First-principles data

formula	symmetry	case	expt.	method	result
rhombohedral BaGeF$_6$	R$\bar{3}$m	-	density = 4.56 g/cm³	PBE	density 4.61 g/cm³; energy above the lowest-energy combination of other phases -149 meV per atom; cohesive energy (E$_{coh}$) 4.65 eV per atom
orthorhombic RbPbCl$_3$	Cmcm	-	-	r2SCAN+rVV10	atomic volume 31.0 Å^3/atom
monoclinic Rb$_2$VO$_3$F	Cm	-	-	r2SCAN	atomic volume 16.8 Å^3/atom
orthorhombic Sr$_3$Cr$_{10}$O$_{16}$	Cmm2	-	-	r2SCAN+U	ΔH$_f$ -2.44 eV per atom
tetragonal Na$_2$BrCl	P4/mmm	-	-	PET-OMAD-S (machine-learned potential)	Hill-averaged shear modulus G$_H$ 13.57 GPa; Young's modulus (Voigt–Reuss–Hill average) 33.98 GPa; max. Γ phonon freq. (computed cell) 179.4 cm-1; ΔH$_{mix}$ relative to NaCl (Fm$\bar{3}$m) and NaBr (Fm$\bar{3}$m) 11.22 meV per atom; Hill-averaged Poisson ratio 0.252; isotropic aggregate V$_P$ 3.845 km/s
rhombohedral Sr$_2$NBr	R$\bar{3}$m	-	-	an independent-particle absorption spectrum (r2SCAN, shifted to HSE06's gap)	refractive-index anisotropy at 589 nm 0.024; index of refraction at 589 nm 2.21; calculated energy of the absorption threshold above the fundamental gap 0.07 eV
cubic SrTiO$_3$	Pm$\bar{3}$m	+1% uniaxial strain along [110]	SrTiO3 (Pm-3m): band gap = 3.26 eV (an indirect gap, at a low temperature, by optical absorption, on a single crystal)	HSE06	calculated energy band gap 3.30 eV
rhombohedral MnF$_3$	R$\bar{3}$c	-	MnF3 (monoclinic, C2/c): ordered moment = 4 μB (for Mn, neutron diffraction)	r2SCAN	maximum atomic magnetic moment μ$_{max}$ 3.36 μ_B; saturation magnetisation μ_0M_s 0.86 T; absolute value of the spin polarization at E$_F$ 100 %
hexagonal CsBaBi	P6$_3$/mmc	start: r²SCAN	-	G0W0 from r2SCAN	lowest direct E$_g$^QP (G0W0 from r2SCAN) 1.29 eV; difference between the direct and fundamental band gaps (G0W0 from r2SCAN) 0.10 eV
CsCl-type SrCd	-	+3.38% shear strain between [001] and [110]	-	SevenNet-0 (machine-learned potential)	energy difference ΔE with respect to the unstrained lattice 1.367 meV per atom; shear component of the stress tensor 0.383 GPa
Ga4SnTeSe3	Pnma	-	-	r2SCAN+rVV10	dimensionless Fröhlich parameter α (electrons) 0.40; E$_b$ of the large electron polaron 10.1 meV; Fröhlich coupling constant for holes 0.52; Fröhlich polaron binding energy for holes 13.2 meV; mean LO-phonon energy E$_{LO}$ 25 meV
CsHgP	P63/mmc	-	-	r2SCAN+rVV10	magnetization M 0.00 Bohr magnetons per atom